When hexagonal BaCo2Al9 [P6/mmm] is calculated with r2SCAN meta-GGA (remark: metallic, and in good metals electrons carry most of the heat), the κel at 300 K from the Wiedemann–Franz relation is 51 W/m-K, the B/G is 1.27, the longitudinal speed of sound is 6.85 km/s, the transverse wave speed cT is 4.24 km/s, the average acoustic velocity is 4.68 km/s, the θD is 535 K and the lower limit of lattice thermal conductivity is 1.3 W/m-K. In experiments on it, the Debye temperature is 474 K (calorimetric, relaxation calorimetry).
We ran r2SCAN meta-GGA on tetragonal InSn3 [I4/mmm] (remark: metallic, and in good metals electrons carry most of the heat) and found that its carrier thermal conductivity LσT at 300 K calculated with PBEsol is 46 W/m-K, its B/G is 5.56, its longitudinal speed of sound is 2.88 km/s, its transverse wave speed cT is 1.10 km/s, its average acoustic velocity is 1.25 km/s, its θD is 124 K and its lower limit of lattice thermal conductivity is 0.31 W/m-K.
When tetragonal Y2RuAl4Ge2 [I4/mmm] is calculated with r2SCAN meta-GGA (remark: metallic, and in good metals electrons carry most of the heat), the κel at 300 K from the Wiedemann–Franz relation is 20 W/m-K, the B/G is 1.56, the longitudinal speed of sound is 5.85 km/s, the transverse wave speed cT is 3.44 km/s, the average acoustic velocity is 3.81 km/s, the θD is 424 K and the lower limit of lattice thermal conductivity is 0.99 W/m-K.
When YMgNi2Ga2 [P-3m1] is calculated with r2SCAN meta-GGA (remark: metallic, and in good metals electrons carry most of the heat), the carrier thermal conductivity LσT at 300 K calculated with PBEsol is 29 W/m-K, the B/G is 2.33, the longitudinal speed of sound is 5.06 km/s, the transverse wave speed cT is 2.64 km/s, the average acoustic velocity is 2.96 km/s, the θD is 345 K and the lower limit of lattice thermal conductivity is 0.88 W/m-K.
We ran r2SCAN meta-GGA on fluorite-type LaH2 [Fm-3m] (remark: metallic, and in good metals electrons carry most of the heat) and found that its κel at 300 K from the Wiedemann–Franz relation is 34 W/m-K, its B/G is 1.74, its longitudinal speed of sound is 4.69 km/s, its transverse wave speed cT is 2.68 km/s, its average acoustic velocity is 2.98 km/s, its θD is 358 K and its lower limit of lattice thermal conductivity is 0.91 W/m-K. As measured, LaH2 (Fm-3m) has a Debye temperature of 243 K.
We ran r2SCAN meta-GGA on tetragonal Mg6InAl [P4/mmm] (remark: metallic, and in good metals electrons carry most of the heat) and found that its κel at 300 K from the Wiedemann–Franz relation is 120 W/m-K, its B/G is 1.89, its longitudinal speed of sound is 5.34 km/s, its transverse wave speed cT is 2.97 km/s, its average acoustic velocity is 3.31 km/s, its θD is 355 K and its lower limit of lattice thermal conductivity is 0.81 W/m-K.
When rhombohedral Ti2W5 [R-3m] is calculated with r2SCAN meta-GGA (remark: metallic, and in good metals electrons carry most of the heat), the κel at 300 K from the Wiedemann–Franz relation is 57 W/m-K, the B/G is 2.70, the longitudinal speed of sound is 4.94 km/s, the transverse wave speed cT is 2.46 km/s, the average acoustic velocity is 2.76 km/s, the θD is 327 K and the lower limit of lattice thermal conductivity is 0.87 W/m-K.
We ran r2SCAN meta-GGA on Hf8C2N3 [C2/m] (remark: metallic, and in good metals electrons carry most of the heat) and found that its κel at 300 K from the Wiedemann–Franz relation is 14 W/m-K, its B/G is 1.80, its longitudinal speed of sound is 5.17 km/s, its transverse wave speed cT is 2.92 km/s, its average acoustic velocity is 3.25 km/s, its θD is 396 K and its lower limit of lattice thermal conductivity is 1.0 W/m-K.
When tetragonal ScIrZn2 [I4/mmm] is calculated with r2SCAN meta-GGA (remark: metallic, and in good metals electrons carry most of the heat), the carrier thermal conductivity LσT at 300 K calculated with PBEsol is 41 W/m-K, the B/G is 2.68, the longitudinal speed of sound is 4.66 km/s, the transverse wave speed cT is 2.33 km/s, the average acoustic velocity is 2.61 km/s, the θD is 314 K and the lower limit of lattice thermal conductivity is 0.85 W/m-K.
When orthorhombic LaAg3In2 [Cmmm] is calculated with r2SCAN meta-GGA (remark: metallic, and in good metals electrons carry most of the heat), the κel at 300 K from the Wiedemann–Franz relation is 35 W/m-K, the B/G is 2.24, the longitudinal speed of sound is 3.82 km/s, the transverse wave speed cT is 2.02 km/s, the average acoustic velocity is 2.26 km/s, the θD is 238 K and the lower limit of lattice thermal conductivity is 0.55 W/m-K.
When hexagonal HfTiCSb [P63mc] is calculated with r2SCAN meta-GGA (remark: metallic, and in good metals electrons carry most of the heat), the κel at 300 K from the Wiedemann–Franz relation is 26 W/m-K, the B/G is 2.70, the longitudinal speed of sound is 4.90 km/s, the transverse wave speed cT is 2.44 km/s, the average acoustic velocity is 2.74 km/s, the θD is 323 K and the lower limit of lattice thermal conductivity is 0.85 W/m-K.
When hexagonal Ta2BP [P63/mmc] is calculated with r2SCAN meta-GGA (remark: metallic, and in good metals electrons carry most of the heat), the κel at 300 K from the Wiedemann–Franz relation is 39 W/m-K, the B/G is 1.44, the longitudinal speed of sound is 6.10 km/s, the transverse wave speed cT is 3.66 km/s, the average acoustic velocity is 4.05 km/s, the θD is 501 K and the lower limit of lattice thermal conductivity is 1.3 W/m-K.
We ran r2SCAN meta-GGA on tetragonal CaGe3 [I4/mmm] (remark: metallic, and in good metals electrons carry most of the heat) and found that its κel at 300 K from the Wiedemann–Franz relation is 14 W/m-K, its B/G is 1.64, its longitudinal speed of sound is 4.39 km/s, its transverse wave speed cT is 2.55 km/s, its average acoustic velocity is 2.83 km/s, its θD is 306 K and its lower limit of lattice thermal conductivity is 0.70 W/m-K. In the lab, CaGe3 (I4/mmm) shows a Debye temperature of 330 K (calorimetric, low-temperature heat capacity).
We ran r2SCAN meta-GGA on tetragonal PtAl4Si [P4/mmm] (remark: metallic, and in good metals electrons carry most of the heat) and found that its κel at 300 K from the Wiedemann–Franz relation is 38 W/m-K, its B/G is 2.25, its longitudinal speed of sound is 5.83 km/s, its transverse wave speed cT is 3.08 km/s, its average acoustic velocity is 3.44 km/s, its θD is 396 K and its lower limit of lattice thermal conductivity is 0.99 W/m-K.
We ran r2SCAN meta-GGA on Ti6Ge5 [Ibam] (remark: metallic, and in good metals electrons carry most of the heat) and found that its κel at 300 K from the Wiedemann–Franz relation is 4.2 W/m-K, its B/G is 1.50, its longitudinal speed of sound is 6.51 km/s, its transverse wave speed cT is 3.87 km/s, its average acoustic velocity is 4.29 km/s, its θD is 508 K and its lower limit of lattice thermal conductivity is 1.3 W/m-K.
When GeAsTe3 [P21/m] (at 300 K) is calculated with r²SCAN+rVV10 (remark: metallic, and in good metals electrons carry most of the heat; the lattice part leaves out scattering by electrons, so may be too high), the r²SCAN Wiedemann-Franz electronic thermal conductivity κel at 300 K is 5.2 W/m-K, the a-axis phonon thermal conductivity κph is 0.46 W/m-K, the b-direction phonon thermal conductivity kph is 1.1 W/m-K and the lattice part of the thermal conductivity along c is 0.66 W/m-K.